First-principles data

Fe2SBr2 (Cmc21) by r2SCAN+rVV10 → calculated band gap Eg 0.37 eV
MoAgNaCl6 (P-31c) by HSE06 hybrid DFT → calculated band gap Eg 1.29 eV
Zn3MgS4 (P-43m), (001) plane strained biaxially by -4.5% by GW (G₀W₀@r2SCAN) → calculated band gap Eg 3.93 eV [expt.: Zn0.75Mg0.25S (alloy, P63mc): band gap = 3.95 eV (film, 300 K, optical transmission)]
InAu5Ba (R-3m) by r2SCAN meta-GGA → calculated band gap Eg 0.00 eV
NbLiCsCl6 (P-31c) by HSE06 hybrid DFT → calculated band gap Eg 1.69 eV
CuK5As2 (P6_3/mmc) by HSE06 hybrid DFT → calculated band gap Eg 1.00 eV
CoGdH6 (R-3m) by HSE06 hybrid DFT → calculated band gap Eg 2.59 eV
Al3As2Sb (I-4m2), +0.75% biaxial strain in the (110) plane by DD-PBE0 → calculated band gap Eg 1.58 eV